First-principles data

## Ga4BP4Sb in R3m
r²SCAN+D4 results
formation energy: -0.18 eV/atom

## Zr2B3 in Cmcm
r2SCAN results
number of electrons in occupied 4d states per Zr atom: 2.9
occupied Zr 4d band centre relative to EF: -2.53 eV
number of electrons in occupied 2p states per B atom: 2.5
occupied B 2p band centre relative to EF: -3.87 eV

## LaScZn in P4/nmm
r2SCAN results
volume: 26.2 A^3/atom

## thallous arsenate (Tl3AsO4) in P6_3, (13-40) surface plane, outermost layer half a layer of Tl2O2, subsurface 2 Tl, AsO3, half a layer of Tl2O2 and 2 Tl, from the bulk band edges
r2SCAN results
surface electron affinity χ: 2.66 eV

## K2(HCO3)F·H2O in P21/m
r2SCAN results
principal EFG component Vzz at the F site: 4.33 ×10²¹ V/m²
fluorine electric field gradient (EFG) asymmetry parameter: 0.02

## CuPN2 in I-42d
AMSET (on HSE06's bands) results
μe in the photodiode: 675.3 cm²/Vs
μh (photodiode): 35.6 cm²/Vs

## Sc5HfSe8 in Immm, (101) surface, slab: large
RPBE results
H adsorption energy (RPBE): 0.26 eV
S adsorption energy (RPBE): -0.66 eV
RPBE adsorption energy of H relative to that of S: 0.92 eV

## Sr2MnReSi2 in P-4m2
N12 results
density of states N(E) averaged over approximately EF ± 0.4 eV: 0.761 states/eV per atom
degree of spin polarisation around EF: 1.60 %
maximum atom-resolved spin moment: 2.385 μB

## In2Ga4Sn3 in C2/m
r2SCAN results
average atomic basin volume of indium from Bader analysis: 25.2 Å^3
average atomic basin volume of gallium from Bader analysis: 20.2 Å^3
average atomic basin volume of tin from Bader analysis: 27.4 Å^3

## NaCeCdCl6 in P-31c
r²SCAN+U results
principal EFG component Vzz at the Na site: 0.03 ×10²¹ V/m²
sodium electric field gradient (EFG) asymmetry parameter: 0.00
Na quadrupolar coupling constant CQ (absolute value): 0.076 MHz
highest ν_NQR(Na): 0.038 MHz
principal EFG component Vzz at the Cd site: 0.37 ×10²¹ V/m²
cadmium electric field gradient (EFG) asymmetry parameter: 0.00

## ZnBe3Se4 in P-43m, zinc on the selenium site (ZnSe)
r²SCAN with HSE06 band edges results
(2+/+) level relative to the valence band maximum: 1.36 eV
(2+/+) level's depth below the conduction band minimum: 2.20 eV
(+/0) level relative to the valence band maximum: 2.08 eV
(+/0) level's depth below the conduction band minimum: 1.48 eV
(0/−) level relative to the valence band maximum: 2.36 eV
(0/−) level's depth below the conduction band minimum: 1.20 eV

## Ca2Ni3ZnSi4 in P-4m2
r2SCAN results
ρλ along the worst axis: 18.9 ×10⁻¹⁶ Ω m²

## Co4RhS8 in C2/m
r2SCAN results
real part of the relative permittivity at 633 nm: 6.9
dielectric loss factor ε″ at 633 nm wavelength: 17

## tungstia (WO3) in Pm-3m, conduction-band electrons
HSE06+SOC results
(S²σ/τ)_max at T = 300 K: 23 ×10¹⁰ W/(m K² s)
(S²σ/τ)_max at T = 600 K: 62 ×10¹⁰ W/(m K² s)
(S²σ/τ)_max at T = 900 K: 100 ×10¹⁰ W/(m K² s)

## CdHg6SeTe2S4 in Cm
r2SCAN results
volume: 28.9 A^3/atom

## La6Cu5Al in Cmmm
r2SCAN results
average atomic basin volume of lanthanum from Bader analysis: 24.4 Å^3
average atomic basin volume of copper from Bader analysis: 24.6 Å^3
average atomic basin volume of aluminum from Bader analysis: 27.2 Å^3

## Ta2WMoN4 in P3m1
r²SCAN-L results
density of states N(E) averaged over approximately EF ± 0.2 eV: 0.314 states/eV per atom

## HfTiS6 in Pm
r²SCAN and r²SCAN+rVV10 results
ε_inf: 8.14
ionic contribution to the dielectric constant: 3.54
real part of the refractive index: 2.85
double refraction: 0.761
sub-bandgap reflectance: 0.231
electronic polarizability αe: 26.3 Å³ per formula unit

## Ni4PdPt in P4/mmm
r2SCAN results
volume: 12.2 A^3/atom

## chalcopyrite copper indium disulfide in I-42d
PBE results
formation energy: -0.49 eV/atom
measured: formation enthalpy -222 kJ/mol, or -0.574 eV per atom (from 902 to 1,110 K, by Knudsen-cell mass spectrometry)

## W2SeS3 in P-6m2, selenium monovacancy (VSe), under the most favorable growth conditions for the defect
r²SCAN+rVV10 with HSE06 band edges results
E_f(q = 0, EF = E_VBM): 1.61 eV
E_f(q = -1, EF = E_VBM): 3.10 eV

## TiGaB in P-6m2, +0.5% biaxial strain in the (0001) plane
MACE-MPA-0 (machine-learned potential) results
strain energy per atom: 0.907 meV/atom
mean biaxial stress (tension positive): 2.350 GPa

## TaBe12 in I4/mmm
r2SCAN results
Ta 5d partial density of states at the Fermi level per eV per Ta atom: 0.91

## CoInGaO4 in Imma
r²SCAN+U results
separation of the two highest valence bands in the VBM spin channel: 0.02 eV

## Ir2InSi2 in I4/mmm
r2SCAN results
principal EFG component Vzz at the In site: 8.22 ×10²¹ V/m²
indium electric field gradient (EFG) asymmetry parameter: 0.00
In quadrupolar coupling constant CQ (absolute value): 153 MHz
highest ν_NQR(In): 25.6 MHz
principal EFG component Vzz at the Si site: -2.18 ×10²¹ V/m²
silicon electric field gradient (EFG) asymmetry parameter: 0.00

## Na2Ba6Mn2Ru2O17 in P6_3/mmc
r²SCAN+U results
single-crystal elastic constant C11: 133 GPa
single-crystal elastic constant C12: 54.0 GPa
single-crystal elastic constant C13: 46.3 GPa
single-crystal elastic constant C33: 164 GPa
single-crystal elastic constant C44: 35.9 GPa

## CdGa4Se7 in C2/c
HSE06 results
calculated lowest direct bandgap: 1.008 eV

## CaRu2O6 in Pnma
r2SCAN results
mean Ru spin magnetic moment including the spin polarization it induces: 2.33 μB

## BaMnCl5 in Cc
r²SCAN+U+rVV10 results
Mn quadrupolar coupling constant CQ (absolute value): 9.40 MHz
highest ν_NQR(Mn): 2.59 MHz

## SrCaSb in I4/mmm, under an applied pressure of 2 GPa
BEEF-vdW results
minimum optical phonon frequency ω_min at the Γ point (imaginary modes negative): 64.04 cm^-1

## LaFe2AsN in Cmcm, (100) surface plane, outermost layer LaFe2AsN, subsurface LaFe2AsN
r2SCAN results
outward shift δz of outer As atoms with respect to mid-slab: 0.18 angstrom
outward shift δz of outer Fe atoms with respect to mid-slab: -0.20 angstrom
outward shift δz of outer N atoms with respect to mid-slab: -0.27 angstrom
outward shift δz of outer La atoms with respect to mid-slab: -0.12 angstrom

## CrSnO(BO3) in Pnma, 600 K
r²SCAN+U results
lattice heat conductivity: 4.6 W/mK
isotopically pure lattice thermal conductivity: 4.6 W/mK
lattice thermal conductivity at a grain size of 100 nm: 3.0 W/mK
phonon thermal diffusivity: 1.5 mm²/s
volumetric heat capacity at constant volume: 3.00 MJ/(m³ K)
Cv-weighted anharmonic phonon linewidth as % of frequency: 2.6